| Crystal | Symmetry | lab value | Functional | Result |
|---|---|---|---|---|
| zircon-type titanium orthosilicate (TiSiO4) | - | - | PET-OMAD-S (machine-learned potential) | mean linear thermal expansion coefficient at 300 K 4.058 10⁻⁶/K; mean Grüneisen parameter at 300 K 0.962; heat capacity at constant pressure at 300 K 100.62 J/(mol K); entropy at 298.15 K 83.10 J/(mol K) |
| SrO2 | C2/c | SrO2 (I4/mmm): heat capacity = 16.5 cal/(mol K) (298.15 K), standard entropy = 13 cal/(mol K) (single crystal, 298 K) | GGA-PBEsol | mean linear thermal expansion coefficient at 300 K 9.637 10⁻⁶/K; mean Grüneisen parameter at 300 K 0.879; heat capacity at constant pressure at 300 K 63.12 J/(mol K); entropy at 298.15 K 75.72 J/(mol K) |
| PbHfO3 (lead hafnate) | R3c | - | PET-OMAD-S (machine-learned potential) | mean linear thermal expansion coefficient at 300 K 6.679 10⁻⁶/K; mean Grüneisen parameter at 300 K 0.933; heat capacity at constant pressure at 300 K 106.35 J/(mol K); entropy at 298.15 K 145.70 J/(mol K) |
| rock-salt CaSe | Fm-3m | heat capacity = 11.5 cal/(mol K) (298.15 K), standard entropy = 67 J/(mol K) (B1, 298.15 K) | GGA-PBEsol | mean linear thermal expansion coefficient at 300 K 14.68 10⁻⁶/K; mean Grüneisen parameter at 300 K 1.470; heat capacity at constant pressure at 300 K 48.48 J/(mol K); entropy at 298.15 K 69.62 J/(mol K) |
| Ga4Ir3Ru | Im-3m | - | PET-OMAD-S (machine-learned potential) | mean linear thermal expansion coefficient at 300 K 10.51 10⁻⁶/K; mean Grüneisen parameter at 300 K 2.380; heat capacity at constant pressure at 300 K 193.68 J/(mol K); entropy at 298.15 K 274.32 J/(mol K) |
| YVO4 | I41/amd | linear thermal expansion coefficient = 7.3 10⁻⁶/K, heat capacity = 115 J/(mol K) (zircon, 298 K) | GGA-PBEsol | mean linear thermal expansion coefficient at 300 K 3.815 10⁻⁶/K; mean Grüneisen parameter at 300 K 0.664; heat capacity at constant pressure at 300 K 111.78 J/(mol K); entropy at 298.15 K 115.50 J/(mol K) |
| Pt4MgY3Sb4 | P-43m | - | GGA-PBEsol | mean linear thermal expansion coefficient at 300 K 10.21 10⁻⁶/K; mean Grüneisen parameter at 300 K 1.849; heat capacity at constant pressure at 300 K 295.0 J/(mol K); entropy at 298.15 K 463.9 J/(mol K) |
| CsCl-type cesium iodide (CsI) | Pm-3m | linear thermal expansion coefficient = 50 10⁻⁶/K (cubic, single crystal), Grüneisen parameter = 1.94 (CsCl type, 286 K, from expansion, bulk modulus and heat capacity, ultrasonic pulse), heat capacity = 52.8 J/(mol K) (298 K), standard entropy = 29.41 cal/(mol K) (298 K) | PET-OMAD-S (machine-learned potential) | mean linear thermal expansion coefficient at 300 K 43.52 10⁻⁶/K; mean Grüneisen parameter at 300 K 1.751; heat capacity at constant pressure at 300 K 53.04 J/(mol K); entropy at 298.15 K 123.12 J/(mol K) |
| rock-salt indium monotelluride (InTe) | - | InTe (I4/mcm): heat capacity = 50.68 J/(mol K) (298.15 K, adiabatic calorimetry), standard entropy = 25.26 cal/(mol K) (298 K) | GGA-PBEsol | mean linear thermal expansion coefficient at 300 K 20.50 10⁻⁶/K; mean Grüneisen parameter at 300 K 2.165; heat capacity at constant pressure at 300 K 51.70 J/(mol K); entropy at 298.15 K 98.38 J/(mol K) |
| CrB4 (chromium tetraboride) | Pnnm | - | r²SCAN | mean linear thermal expansion coefficient at 300 K 4.898 10⁻⁶/K; mean Grüneisen parameter at 300 K 1.316; heat capacity at constant pressure at 300 K 69.10 J/(mol K); entropy at 298.15 K 38.655 J/(mol K) |
| ordered Sc0.8In0.2N | Immm | - | GGA-PBEsol | mean linear thermal expansion coefficient at 300 K 8.404 10⁻⁶/K; heat capacity at constant pressure at 300 K 39.44 J/(mol K); entropy at 298.15 K 35.02 J/(mol K) |
| EuGe2-type CaSi2 | P-3m1 | - | r²SCAN | mean linear thermal expansion coefficient at 300 K 10.63 10⁻⁶/K; mean Grüneisen parameter at 300 K 1.135; heat capacity at constant pressure at 300 K 67.08 J/(mol K); entropy at 298.15 K 78.06 J/(mol K) |
| NbMo | Fd-3m | - | r²SCAN | mean linear thermal expansion coefficient at 300 K 5.718 10⁻⁶/K; mean Grüneisen parameter at 300 K 1.652; heat capacity at constant pressure at 300 K 47.74 J/(mol K); entropy at 298.15 K 58.90 J/(mol K) |
| MgSiAsP | I212121 | - | PET-OMAD-S (machine-learned potential) | mean linear thermal expansion coefficient at 300 K 0.950 10⁻⁶/K; mean Grüneisen parameter at 300 K 0.114; heat capacity at constant pressure at 300 K 86.48 J/(mol K); entropy at 298.15 K 106.28 J/(mol K) |
| ZrRu | R-3m | - | GGA-PBEsol | mean linear thermal expansion coefficient at 300 K 6.378 10⁻⁶/K; mean Grüneisen parameter at 300 K 1.636; heat capacity at constant pressure at 300 K 47.90 J/(mol K); entropy at 298.15 K 63.22 J/(mol K) |
| HfGe | Fm-3m | - | r²SCAN | mean linear thermal expansion coefficient at 300 K 7.654 10⁻⁶/K; mean Grüneisen parameter at 300 K 1.435; heat capacity at constant pressure at 300 K 48.02 J/(mol K); entropy at 298.15 K 69.40 J/(mol K) |